HSE06 gives PbC4NH5S2 (P-1) a calculated bandgap of 2.93 eV.

PBEsol+DMFT predicts that MnFe5GeGa (Amm2) (ε = +1.5% along [010], all other strain components zero) has a calculated bandgap of 0.00 eV.

GLLB-SC predicts that Sr4Ga6O12S (I-43m) has a calculated bandgap of 5.76 eV.

GGA-PBEsol predicts that Zn3WN4 (I-42m) ((100) biaxial strain, ε = -3%) has a calculated bandgap of 1.96 eV. Measurements on unstrained Zn3WN4 (Pmn21) find a band gap of 4.0 eV (powder, diffuse reflectance).

GGA-PBEsol gives the (10-10) surface of IrAlF6 (R-3) (4.3 Å film) a calculated bandgap of 0.78 eV.

HSE06 gives NaMnBr3 (Ama2) a calculated bandgap of 4.89 eV.

HSE06 gives CsAsBrF3 (P-1) a calculated bandgap of 5.29 eV.

HSE06 gives tetragonal Ru2Ge3 a calculated bandgap of 0.77 eV. When it is measured, the band gap is 0.34 eV (tetragonal high-temperature phase, high-temperature phase, gap derived from resistivity, resistivity vs temperature).

HSE06 predicts that wurtzite-derived beta-copper(I) gallium oxide ((010) biaxial strain, ε = -2.4%) (remark: doubtful) has a calculated bandgap of 1.04 eV. In the lab, unstrained CuGaO2 (Pna21) shows a band gap of 1.47 eV (powder, diffuse reflectance absorption edge).

HSE06 predicts that ordered Hg0.5Cd0.25Zn0.25Se0.25S0.75 (Cm) has a calculated bandgap of 1.21 eV.

r²SCAN gives Ge2Te (Cmcm) (cell parameters taken from Si2Te) a calculated bandgap of 0.00 eV.

HSE06 predicts that Tl2CuI2Cl2 (I4/mmm) has a calculated bandgap of 0.13 eV.

MN15-L gives Sr4Sn3O10 (I4/mmm) ((100) biaxial strain, ε = +2.4%) a calculated bandgap of 2.78 eV.

HSE06 gives Na5Eu4Si4O16F (I-4) a calculated bandgap of 3.51 eV.

HSE06 gives CdMn2(P2O7)2 (P-1) a calculated bandgap of 3.27 eV.

r²SCAN gives MnRu8Pt2Pd (Amm2) (cell parameters taken from MnFe8Pt2Pd) a calculated bandgap of 0.00 eV.